Calculated properties

| Compound | Symmetry | Case | Functional | Result | experimental value |
|---|---|---|---|---|---|
| CsCuBr2 (cesium copper bromide) | No. 119 | - | r2SCAN+rVV10 | formation energy -1.18 eV/atom | - |
| intermetallic YNiIn | No. 189 | - | DFT (r2SCAN) | density 7.26 g/cm³; cohesive energy 4.27 eV/atom; states at Fermi level 0.88 per eV per atom | - |
| CaSiAsBr3 | No. 156 | - | r2SCAN+D3 | formation energy -1.30 eV/atom | - |
| Li4Rh7As6 (lithium rhodium arsenide) | No. 229 | - | DFT-PBE | density 7.71 g/cm³; cohesive energy 4.38 eV/atom; states at Fermi level 0.31 per eV per atom | - |
| SrCrO4 (strontium chromium oxide) | No. 180 | - | PBEsol, Reuss's bound at 300 K | Reuss bulk modulus at 300 K by PBEsol 48 GPa | - |
| danburite (CaSi2B2O8) | - | - | DFT (r2SCAN) | density 2.99 g/cm³; energy above competing phases -13 meV/atom; cohesive energy 6.57 eV/atom | density 3 g/cm³ (danburite, 298 K, specific gravity) |
| NaOH·H2O | No. 9 | - | DFT (r2SCAN) | hydrostatic piezoelectric coefficient 31.0 pC/N; largest piezoelectric shear coefficient 88.6 pC/N; largest coupling of a shear thickness vibration 45.9 % | - |
| MnSe | P4/nmm | - | DFT-PBE | formation energy -0.40 eV/atom | MnSe (Fm-3m): formation enthalpy -0.889 eV/atom |
| TlPb2Te4 | P-3m1 | - | r2SCAN+rVV10 | density 7.86 g/cm³; energy above competing phases 42 meV/atom; cohesive energy 2.97 eV/atom; states at Fermi level 0.04 per eV per atom | - |
| intermetallic Hf2NiIr4Pt | No. 123 | - | DFT (r2SCAN) | density 19.06 g/cm³; cohesive energy 7.27 eV/atom; states at Fermi level 0.508 per eV per atom | - |
| intermetallic LiPdAl2 | No. 225 | - | DFT (r2SCAN) | least plasma energy over polarisations 7.27 eV; share of sunlight that a flat surface absorbs 34 %; plasmonic quality −ε1/ε2 at 633 nm 0.34; reflectance at 633 nm 32 %; transmittance of daylight through a film 10 nm thick 61 % | - |
| ordered Sn0.5Ge0.5S | No. 11 | (100) facet | HSE06, with the vacuum from r2SCAN+rVV10 | surface ionisation energy by HSE06 4.46 eV; surface electron affinity by HSE06 at the most stable face 3.33 eV | - |
| C6Cl2F4 | C2/m | - | r2SCAN+rVV10 | lattice energy 82.2 kJ/mol | - |
| LiAgAl2S4 (lithium silver aluminum sulfide) | No. 7 | - | DFT-PBE | density 2.94 g/cm³; energy above competing phases -1 meV/atom; cohesive energy 3.94 eV/atom | - |
| hexagonal ZnS | - | pressurized to 16 GPa | DFT-PBEsol | bulk modulus 145 GPa | ZnS (P63mc) at ambient pressure: bulk modulus 80 GPa (energy-dispersive x-ray diffraction in a diamond anvil cell) |
| HfTaVC2 (hafnium tantalum vanadium carbide) | No. 160 | lattice fixed to that of TiTaVC2 | DFT-PBE | density of states within about 0.2 eV of the Fermi level 0.365 states/eV per atom | - |